First-principles data

Q: What does PBEsol give for AlCo2Ta [P4/mmm]?
A: The softest optical mode frequency at q = 0 (negative if unstable) is 144.7 cm-1, the basal-plane resistivity due to electron-phonon scattering at room temperature is 20.58 micro-ohm cm, the c-axis electron-phonon resistivity at room temperature is 12.53 micro-ohm cm and the mean free path l_e of conduction electrons at room temperature is 7.803 nm.

Task: estimate the PBEsol result for WMoSi4 [Cmmm].
Answer: softest optical mode frequency at q = 0 (negative if unstable) 176.2 cm-1, λ_ep 0.090 and mean free path l_e of conduction electrons at room temperature 39.59 nm

Q: What does PBEsol give for half-Heusler NiYSb (under uniaxial strain of +1.5% in the [001] direction)?
A: The softest optical mode frequency at q = 0 (negative if unstable) is 164.3 cm-1, the isotropic average of the lattice thermal conductivity tensor at room temperature is 8.929 W/mK, the in-plane (⊥ c) lattice thermal conductivity at room temperature is 9.168 W/mK, the c-axis lattice thermal conductivity at room temperature is 8.452 W/mK and the average κ_L at room temperature (isotopically pure) is 9.150 W/mK.
As measured, unstrained NiYSb (F-43m) has a thermal conductivity of 2.3 W/(m K) (300 K, lattice part).

Task: estimate the PET-OMAD-S (machine-learned potential) result for Ga3AsSb2 [Imm2].
Answer: softest optical mode frequency at q = 0 (negative if unstable) 56.18 cm-1

Q: What does PET-MAD-S 1.6 (machine-learned potential) give for GaBPSb [P3m1]?
A: The softest optical mode frequency at q = 0 (negative if unstable) is 84.58 cm-1.

Q: What does r²SCAN give for RhRu3 [P-6m2]?
A: The softest optical mode frequency at q = 0 (negative if unstable) is 126.2 cm-1.

Task: estimate the r²SCAN result for diplatinum silicide [I4/mmm] (shear strain of +3.38% between the [100] and [001] directions).
Answer: softest optical mode frequency at q = 0 (negative if unstable) 137.0 cm-1

Q: What does PBEsol give for AlIn2P3 [I-4m2]?
A: The softest optical mode frequency at q = 0 (negative if unstable) is 62.77 cm-1, the isotropic average of the lattice thermal conductivity tensor at room temperature is 30.18 W/mK, the in-plane (⊥ c) lattice thermal conductivity at room temperature is 33.69 W/mK and the average κ_L at room temperature (isotopically pure) is 30.27 W/mK.

Q: What does PET-OMAD-S (machine-learned potential) give for Nb2CSi [P-6m2]?
A: The softest optical mode frequency at q = 0 (negative if unstable) is 159.1 cm-1.

Q: What does r²SCAN give for HfTiCN [P4/mmm]?
A: The softest optical mode frequency at q = 0 (negative if unstable) is 224.1 cm-1.

Q: What does r²SCAN give for Al3NiPtIr [P4mm]?
A: The softest optical mode frequency at q = 0 (negative if unstable) is 74.98 cm-1, the basal-plane resistivity due to electron-phonon scattering at room temperature is 12.84 micro-ohm cm, the c-axis electron-phonon resistivity at room temperature is 13.29 micro-ohm cm, the λ_ep is 0.428 and the mean free path l_e of conduction electrons at room temperature is 17.31 nm.

Task: estimate the PBEsol result for cubic perovskite HgCsF3.
Answer: softest optical mode frequency at q = 0 (negative if unstable) 57.65 cm-1

Task: estimate the PBEsol result for hcp elemental cadmium (shear strain of +3% between the [0001] and [11-20] directions).
Answer: softest optical mode frequency at q = 0 (negative if unstable) 38.24 cm-1, λ_ep 0.485 and mean free path l_e of conduction electrons at room temperature 14.73 nm
Measurements on unstrained Cd (P63/mmc) find an electron–phonon coupling constant of 0.4 (empirical, from tunnelling, Tc and specific heat).

Q: What does PBEsol give for sodium indate [R-3m] (under uniaxial strain of -0.5% in the [0001] direction)?
A: The softest optical mode frequency at q = 0 (negative if unstable) is 149.1 cm-1, the isotropic average of the lattice thermal conductivity tensor at room temperature is 10.36 W/mK, the in-plane (⊥ c) lattice thermal conductivity at room temperature is 13.08 W/mK and the average κ_L at room temperature (isotopically pure) is 10.37 W/mK.

Q: What does r²SCAN give for Ta2NbC3 [P-3m1]?
A: The softest optical mode frequency at q = 0 (negative if unstable) is 101.6 cm-1.

Task: estimate the SevenNet-l3i5 (machine-learned potential) result for NiPtGe [I-4m2].
Answer: softest optical mode frequency at q = 0 (negative if unstable) 92.59 cm-1

Task: estimate the PET-MAD-S 1.6+D3(BJ) (machine-learned potential) result for wurtzite cadmium monosulfide [P6_3mc] (-2.4% biaxial strain parallel to (0001)).
Answer: softest optical mode frequency at q = 0 (negative if unstable) 36.06 cm-1

Task: estimate the PBEsol result for Ag2CdS2 [P-3m1].
Answer: softest optical mode frequency at q = 0 (negative if unstable) 74.24 cm-1

Q: What does SevenNet-l3i5 (machine-learned potential) give for CdBa2HgO4 [P4/mmm]?
A: The softest optical mode frequency at q = 0 (negative if unstable) is 21.14 cm-1.

Task: estimate the SevenNet-0+D3(BJ) (machine-learned potential) result for rock-salt NaCl [Fm-3m] (+1.5% biaxial strain in the (001) plane).
Answer: softest optical mode frequency at q = 0 (negative if unstable) 152.6 cm-1

Q: What does PBEsol give for AlScN2 [R-3m] (shear strain of +3.38% between the [0001] and [11-20] directions)?
A: The softest optical mode frequency at q = 0 (negative if unstable) is 206.9 cm-1, the direction-averaged optical dielectric constant is 8.057 and the directionally averaged long-wavelength refractive index is 2.838.

Q: What does PBE give for AuCu3-type Pd3La?
A: The softest optical mode frequency at q = 0 (negative if unstable) is 92.46 cm-1.

Q: What does PBEsol give for Hg2SSe [P-4m2]?
A: The softest optical mode frequency at q = 0 (negative if unstable) is 19.00 cm-1.

Task: estimate the WC result for SrSi2 [P-3m1].
Answer: softest optical mode frequency at q = 0 (negative if unstable) 155.6 cm-1